Simulation summary

compound; symmetry; method; mean atomic volume at 300 K from the HSE06 hybrid functional with lattice vibrations included [Å3/atom]; degree of cancellation of the positive part of the thermal expansion by negative-γ phonon modes at 300 K with the HSE06 hybrid functional [%]; expt.
ZnAs; Pbca; first-order quasi-harmonic phonons in HSE06 (with r²SCAN's k-mesh correction); 19.91; 0.00; volume = 19.49 Å³/atom (300 K, diffraction)